{"formula": "Cd2SiO4", "sg": "I-4", "xc": "HSE06", "net magnetization [μB per atom]": 0.00}
{"formula": "AcLa2S4", "sg": "#122", "xc": "r²SCAN", "heat of formation [eV/atom]": -2.46}
{"formula": "rock-salt BaO", "sg": "Fm-3m", "xc": "HSE06@PBE", "calculated direct band gap [eV]": 3.380, "expt.": "smallest direct gap 3.98 eV (NaCl type, single crystal, 2 K, direct gap at X point)"}
{"formula": "CuNiO2H2F2", "sg": "#43", "xc": "r²SCAN", "net magnetization [μB per atom]": 0.00}
{"formula": "TiNiAs", "sg": "P63mc", "xc": "r²SCAN", "density [g/cc]": 7.20, "formation energy with respect to competing phases [meV atom⁻¹]": 110, "cohesive energy E_c [eV/atom]": 4.78, "density of states at the Fermi energy [per eV per atom]": 0.45}
{"formula": "Zr2MgSc", "sg": "#123", "xc": "r²SCAN", "density [g/cc]": 4.54, "cohesive energy E_c [eV/atom]": 4.22, "density of states at the Fermi energy [per eV per atom]": 1.267}
{"formula": "rhombohedral LaAlO3", "sg": "R-3c", "case": "+0.5% biaxial strain in the (0001) plane", "xc": "GGA-PBEsol", "ΔE vs. the undeformed cell [meV atom⁻¹]": 0.710, "half-trace of the in-plane stress tensor (compression negative) [GPa]": 2.190}
{"formula": "potassium metasilicate", "sg": "#63", "xc": "HSE06", "calculated minimum vertical gap between the valence and conduction bands [eV]": 5.68}
{"formula": "SnSi3", "sg": "Fmm2", "case": "+0.5% biaxial strain in the (001) plane", "xc": "r²SCAN", "calculated band gap [eV]": 0.34}
{"formula": "cubic potassium cesium antimonide", "xc": "MS2", "volume [Å^3/atom]": 40.2}
{"formula": "Nb3Sr2KO10", "sg": "#38", "xc": "r²SCAN", "calculated minimum vertical gap between the valence and conduction bands [eV]": 2.39}
{"formula": "smithsonite (zinc carbonate)", "xc": "HSE06", "remark": "without LO-TO splitting", "ω_max(Γ) [cm⁻¹]": 1459, "expt.": "highest zone-centre phonon 1408 cm⁻¹ (powder, Raman)"}
{"formula": "ordered Mg0.5Hg0.5S", "sg": "#115", "case": "+2% (001) biaxial strain", "xc": "GGA-PBEsol", "bulk modulus K [GPa]": 55}
{"formula": "InCsSe2", "sg": "#71", "xc": "r²SCAN+rVV10", "net magnetization [μB per atom]": 0.00}
{"formula": "rubidium iodate", "sg": "#217", "xc": "r²SCAN", "density [g/cc]": 4.63, "formation energy with respect to competing phases [meV atom⁻¹]": -110, "cohesive energy E_c [eV/atom]": 3.11, "expt.": "RbIO3 (R3m): density 4.471 g/cm³ (305 K)"}
{"formula": "rutile GeO2", "sg": "P42/mnm", "xc": "r²SCAN+D3(BJ)", "hole conductivity effective mass (directional harmonic mean) [mₑ]": 1.286}